Computed values

Formula  Symmetry  System  experimental value  Method  Average volume per atom [Å3/atom]
BaCdPt  P4/nmm  +1.2% biaxial strain in the (001) plane  -  DFT-PBEsol  27
C12N2F10  C2/c  -  volume = 12.19 Å³/atom (298 K, diffraction)  r2SCAN+rVV10  11
SrLa₂Ag₂  Cmcm, #63  -  -  DFT-r2SCAN  31
PrZn₃WN₅  Pna2₁, #33  -  -  DFT-r2SCAN  14